Calculated properties

| formula | space group | case | measured | functional | remark | volume [Å³ per atom] |
|---|---|---|---|---|---|---|
| CoNi5 | P2/m, No. 10 | - | - | PBEsol | - | 10.4 |
| ordered La2Zn0.5Cd0.5As4 | I-42m, No. 121 | - | - | PBEsol | - | 23.8 |
| AlB2-type ThSi2 | - | - | volume 20.38 Å³/atom (diffraction) | PBEsol | - | 19.9 |
| InS | R-3m, No. 166 | -1% (0001) biaxial strain | unstrained InS (Pnnm): volume 23.29 Å³/atom (diffraction) | rev-vdW-DF2 | - | 26.4 |
| BiTaO4 | Cm | - | BiTaO4 (Pnna): volume 13.72 Å³/atom (diffraction) | r²SCAN+D3(BJ) | - | 15.1 |
| Rb2ThMo3O12 | C2/c, No. 15 | - | volume 16.41 Å³/atom (293 K, diffraction) | r2SCAN | - | 16.5 |
| Sr2Hf3S8 | C2/m | at 6 GPa | - | PET-MAD-S 1.6 (machine-learned potential) | - | 23.2 |
| LiZnPO4 | I-4, No. 82 | - | LiZnPO4 (Cc): volume 11.97 Å³/atom (diffraction) | SevenNet-l3i5+D3(BJ) (machine-learned potential) | - | 11.9 |
| rock-salt ScS | - | uniaxial strain ε = +2.4% along [110] | unstrained ScS (Fm-3m): volume 17.23 Å³/atom (diffraction) | HSEsol | - | 17.1 |
| CrB-type ZrSi | - | uniaxial strain ε = +1.2% along [010] | unstrained ZrSi (Cmcm): volume 17.49 Å³/atom (diffraction) | PET-OMat-S (machine-learned potential) | - | 17.8 |
| Pt3Al | Pm-3m | -3.6% biaxial strain in the (001) plane | - | r2SCAN | - | 14.2 |
| CaHfN2 | R-3m, No. 166 | - | - | vdW-DF | - | 13.5 |
| Mg5Pt | P-62m, No. 189 | - | - | r2SCAN | - | 18.9 |
| CdTl2Cl2 | I4/mmm, No. 139 | - | - | r2SCAN | - | 36.3 |
| Sc6Ge | C2/m, No. 12 | - | - | r2SCAN | - | 23.5 |
| LiLaPdGe2 | I-4m2, No. 119 | - | - | r2SCAN | - | 19.4 |
| Ba4Nb2WO12 | R3m, No. 160 | - | - | r2SCAN | - | 14.3 |
| SrTiO2(TeO3) | P2_1/c, No. 14 | - | - | r2SCAN | - | 13.8 |
| NH4At | P-43m, No. 215 | - | - | r²SCAN+D4 | - | 14.2 |
| In2Te | Cmcm, No. 63 | - | - | PET-OMAD-S (machine-learned potential) | - | 30.1 |
| Mn31CrN32 | I4/mmm, No. 139 | - | - | r2SCAN | - | 9.2 |
| BaSr2ZnO4 | Cmcm, No. 63 | - | - | r2SCAN | - | 16.7 |
| Cd3HgTe4 | Pmm2 | - | - | r2SCAN | - | 35.3 |
| AlGeTe3 | R-3, No. 148 | - | - | r²SCAN+D4 | - | 29.8 |
| NbS2 | C2/m, No. 12 | - | - | r²SCAN+D3(BJ) | doubtful: the cell's symmetry or starting geometry may have kept it from a lower structure | 19.2 |
| Al2Mo4W | R3m, No. 160 | - | - | HSE06 | - | 15.4 |
| VNi5 | C2/m, No. 12 | - | - | r2SCAN | - | 10.7 |
| As2O2S | C2/c, No. 15 | - | - | PBEsol | - | 19.0 |
| Tm2Rh3Ge5 | C2/c, No. 15 | - | - | r2SCAN | - | 17.4 |
| Ir2CuZn | P4mm, No. 99 | uniaxial strain ε = +0.75% along [100] | - | vdW-DF2 | - | 15.2 |
| CsCo2ScCl8 | C2/m | - | - | r²SCAN+U+rVV10 | - | 27.9 |
| ScTi2W | Fm-3m, No. 225 | - | - | r2SCAN | - | 17.8 |